Computed values

Crystal  Space group  Case  Functional  Remark  Highest phonon wavenumber at q = 0 (without LO–TO splitting) [cm^-1]  expt.
aluminum monoselenide  R3m, #160  -  rev-vdW-DF2  without LO-TO splitting  450  -
TlCu(SeO4)(OH)  P21/m, #11  -  r2SCAN+rVV10  without LO-TO splitting  3641  -
PtSe2O5  C2/c, #15  -  r2SCAN+rVV10  without LO-TO splitting  819  -
WNi3Cd2  P4/mmm, #123  -  SevenNet-0 (machine-learned potential)  without LO-TO splitting  266  -
Na2TaBr6  Fm-3m, #225  -  SevenNet-l3i5 (machine-learned potential)  without LO-TO splitting  211  -
iron(II) niobate  P42/mnm, #136  -  r2SCAN+U  has imaginary modes; without LO-TO splitting  858  -
Hf3ZrO8  C2/m, #12  -  GAM  without LO-TO splitting  760  -
Pb2Cd2S3Te  Cm, #8  +1.6% uniaxial strain along [010]  DFT (PBEsol)  doubtful: this method may have relaxed the cell to another structure than the given one; without LO-TO splitting  228  -
MgGa2SiN4  Pmn21, #31  -  r2SCAN+rVV10  without LO-TO splitting  857  -
YAgOTe  P4/nmm, #129  -  DFT (r2SCAN)  without LO-TO splitting  469  -
wolframite-type magnesium molybdate  -  at 2 GPa  DFT (r2SCAN)  without LO-TO splitting  911  -
Al4AsSb3  P-4m2  -  PET-OMAD-S (machine-learned potential)  without LO-TO splitting  342  -
Sn4Ge7Pb  P3m1, #156  -  PET-OMat-S (machine-learned potential)  without LO-TO splitting  239  -
Mo2AlC  R-3m, #166  on the lattice of Ti2AlC  DFT (PBEsol)  without LO-TO splitting  622  -
MgMoN2  P63/mmc  -0.8% uniaxial strain along [11-20]  DFT (r2SCAN)  without LO-TO splitting  798  -
TiVN2  P4/mmm  -  DFT (r2SCAN)  without LO-TO splitting  587  -
ZrCd2  Fddd, #70  -  MACE-MPA-0 (machine-learned potential)  without LO-TO splitting  142  -
WSSe  R3m, #160  +1% biaxial strain in the (0001) plane  GFN1-xTB (tight binding)  doubtful: it relaxed to a cell whose proportions differ from the given one's by over 8%; without LO-TO splitting  414  WSSe (P3m1): highest zone-centre phonon = 422 cm⁻¹ (film, 1 layer, 10 K, Raman)
Zn3SnF8  Cm, #8  -  DFT (r2SCAN)  has imaginary modes; without LO-TO splitting  566  -
TaRhPt  P63/mmc  on the lattice of TaRhCo  PET-OMat-S (machine-learned potential)  without LO-TO splitting  267  -
Zr3SiS  Cmcm, #63  -  DFT (PBEsol)  without LO-TO splitting  484  -
Ti3Si  I4/mmm  on the lattice of Ti3Ge  DFT (r2SCAN)  without LO-TO splitting  320  -
PdCu2  C2/m, #12  at 2 GPa  PET-OMat-S (machine-learned potential)  without LO-TO splitting  241  -
Pd3InSn2  P6/mmm, #191  -  MACE-MPA-0 (machine-learned potential)  without LO-TO splitting  202  -
HgZnS2  Pna21, #33  -1% biaxial strain in the (001) plane  hybrid DFT (HSE06)  without LO-TO splitting  325  -
In2GeBi2  C2/m  on the lattice of In2SnBi2  DFT (PBEsol)  without LO-TO splitting  111  -
titanium(III) fluoride  C2/c, #15  -  r2SCAN+U  without LO-TO splitting  615  -
Pb3SnSeTe3  P4/mmm, #123  -  DFT-LDA  without LO-TO splitting  122  -